SnS2 (Fd-3m, no. 227), substitutional nitrogen impurity at the sulfur site / r²SCAN with HSE06 band edges / emission width at 300 K (hole capture at charge -1): 0.42 eV
Cu4OF5 (Pmn2_1, no. 31) / r2SCAN / calculated band gap: 0.0 eV
Rh3La (R-3m, no. 166) / r2SCAN / mean Bader charge (La): 1.47 e / mean Bader charge (Rh): -0.49 e
PdNi3Sr2Ge4 (P-4m2, no. 115) / r2SCAN / interband ε2 (3 eV): 6.7 / interband ε2 (5 eV): 6.8
Be5STe4 (R3m) / PBEsol / hole mass (harmonic mean over directions): 0.307 m_e
Pb6Te5 (C2/m, no. 12), treated as non-magnetic / r²SCAN+rVV10 / volume: 35 Å³/atom
trigonal SrMg2Sb2(10-11) covered by trigonal Ho2O2Se(01-11) / r²SCAN+rVV10 / work of separation: 0.676 J/m² / shortest distance across: 1.98 Å / interface dipole: 0.109 eV
A-type La2O3 / r2SCAN / thermal expansion at 300 K (a): 10.8 ppm/K / thermal expansion at 300 K (b): 10.8 ppm/K / thermal expansion at 300 K (c): 17.9 ppm/K [measured: linear thermal expansion coefficient 11.9 10⁻⁶/K (hexagonal)]
Sc3CBi (Pm-3m) / r2SCAN / volume: 19 Å³/atom
NiPt2O6 (P-31m), at 600 K / r²SCAN+U (remark: metallic, and in good metals electrons carry most of the heat; the lattice part leaves out scattering by electrons, so may be too high) / lattice thermal conductivity within one 100 nm grain (a): 8.8 W/(m K) / lattice thermal conductivity within one 100 nm grain (b): 8.8 W/(m K) / lattice thermal conductivity within one 100 nm grain (c): 3.7 W/(m K)
CoP2 (P21/c) / optB86b-vdW / formation energy: -0.6 eV/atom
CoRb2Te2 (Ibam, no. 72) / r²SCAN+rVV10 / energy above hull: 32 meV/atom / cohesive energy: 3.13 eV/atom / density: 4.33 g/cm³ / formation energy with spin-orbit coupling: -0.788 eV/atom
FeAgS2 (I-42d, no. 122) / GW (G0W0 from r²SCAN) / calculated least direct gap: 1.87 eV / calculated band gap with spin-orbit coupling: 1.58 eV / quasiparticle weight at valence top: 0.71 / quasiparticle weight at conduction bottom: 0.61 [measured: FeAgS2 (I-42d): band gap 0.88 eV (nanostructure, optical measurements on nanowire ensembles)]
AgAuLu (I4mm, no. 107) / MACE-MPA-0 (machine-learned potential) / volume: 20 Å³/atom
AgMnPdO4 (Imma) / r²SCAN+U (remark: without LO-TO splitting) / highest zone-center phonon: 593 cm-1
ZnCuSi2O6 (C2/c, no. 15) / r2SCAN / energy above hull: 56 meV/atom / cohesive energy: 5.42 eV/atom / density: 4.21 g/cm³